Simulation summary

With r2SCAN, we obtain for C-type Lu2Si2O7 (evaluated at temperature T = 300 K) a phonon thermal conductivity along the a axis of 11 W/m-K, a κ_L,b of 7.1 W/m-K and a c-axis lattice thermal conductivity of 9.2 W/m-K. When it is measured, the thermal conductivity is 8.7 W/(m K) (polycrystal, 295 K, steady-state thermoreflectance).
Calculations on rhombohedral Sc8C3OSe3 (R-3m) with r2SCAN yield a per-atom electron population of the occupied Se(4p) states of 4.7 and a normalized first moment of the occupied Se 4p projected density of states about E_F of -4.44 eV.
With r2SCAN+U+rVV10, we obtain for Mn3Cl7F (Cm) a magnetization of 0.63 T and a spin polarization at the Fermi level of 100 %.
Calculations on a V_Mg⁰ center (site 1 of 3) in trigonal CaMg5P4 (P-3m1) (calculated in a cell of 40 atoms) with r2SCAN yield a computed largest energy gap near the Fermi level of 1.636 eV and a computed ε(lowest unoccupied) − ε(highest occupied) of 0.000 eV.
With LDA, we obtain for MgZn3Se4 (P3m1) a formation energy of -0.8 eV/atom.
With r2SCAN, we obtain for tetragonal YbMnSb2 (P4/nmm) a 5d-projected local density of states at the Fermi level per eV per ytterbium atom of 0.052, a 4f-projected local density of states at the Fermi level per eV per ytterbium atom of 1.48, a 3d-projected local density of states at the Fermi level per eV per manganese atom of 0.049, a 5s-projected local density of states at the Fermi level per eV per antimony atom of 0.005 and a 5p-projected local density of states at the Fermi level per eV per antimony atom of 0.047.
With CHGNet 0.3.0 (machine-learned potential), we obtain for Ge (C2/m) a lowest zone-centre optic mode frequency (negative when imaginary) of 29.31 cm⁻¹.
With r2SCAN with spin–orbit coupling, we obtain for p-type transport in monoclinic Na5P3O10 (C2/c) (remark: The holes are so heavy that they may hop rather than move in bands, which the calculation assumes) a 900 K Seebeck coefficient when doped to 1e+18 carriers per cubic centimeter of 850 μV/K, a 900 K Seebeck coefficient when doped to 1e+19 carriers per cubic centimeter of 651 μV/K, a 900 K Seebeck coefficient when doped to 1e+20 carriers per cubic centimeter of 453 μV/K and a 900 K Seebeck coefficient when doped to 1e+21 carriers per cubic centimeter of 251 μV/K.